Calculated properties

GdHBrF [R-3m, No. 166] | PBEsol ΔSCF, scaled to measurement | estimated E$_{abs}$ (Ce³⁺, lowest 4f→5d) 4.16 eV
CaMgSiO$_4$ olivine | r2SCAN+U ΔSCF, scaled to measurement | estimated E$_{abs}$ (Ce³⁺, lowest 4f→5d) 3.40 eV
LiGdMgSiO4F2 [I41/acd] | r2SCAN+U ΔSCF, scaled to measurement (remark: in a strongly distorted host) | estimated E$_{abs}$ (Ce³⁺, lowest 4f→5d) 3.08 eV
Li$_4$Ca$_3$Si$_2$N$_6$ [C2/m, No. 12] | r2SCAN+U ΔSCF, scaled to measurement | estimated E$_{abs}$ (Ce³⁺, lowest 4f→5d) 1.66 eV